DFT results

r2SCAN+U predicts that ZnMn(CO3)2 [R-3] has a net magnetic moment μ of 0.00 μB per atom. r2SCAN+U predicts that Cs3K2PuF9 [P-3m1] has a net magnetic moment μ of 0.27 μB per atom. DFT-r2SCAN predicts that Sc2GeO5 [#15] has a net magnetic moment μ of 0.00 μB per atom. DFT-r2SCAN predicts that MgSi3 [#57] has a net magnetic moment μ of 0.00 μB per atom. DFT-r2SCAN gives Au2V [#71] a net magnetic moment μ of 0.00 μB per atom. r2SCAN+rVV10 predicts that InNaTe2 [#72] has a net magnetic moment μ of 0.00 μB per atom. DFT-r2SCAN predicts that AlSc6Sb2 [#189] has a net magnetic moment μ of 0.64 μB per atom. DFT-r2SCAN predicts that Ni3Gd [#166] has a net magnetic moment μ of 1.64 μB per atom. As measured, Ni3Gd (R-3m) has a saturation moment per atom of 1.655 μB (polycrystal, 2 K, SQUID hysteresis loops). DFT (LDA) predicts that SnMn3Nb2 [#166] has a net magnetic moment μ of 0.52 μB per atom. DFT (LDA) predicts that GaNiPdHf [#216] (in the unit cell of TiPdNiGa) has a net magnetic moment μ of 0.00 μB per atom. SCAN gives manganese triiodide [#193] a net magnetic moment μ of 1.00 μB per atom. DFT-r2SCAN gives Ga2Al4S9 [Cmc21] a net magnetic moment μ of 0.00 μB per atom.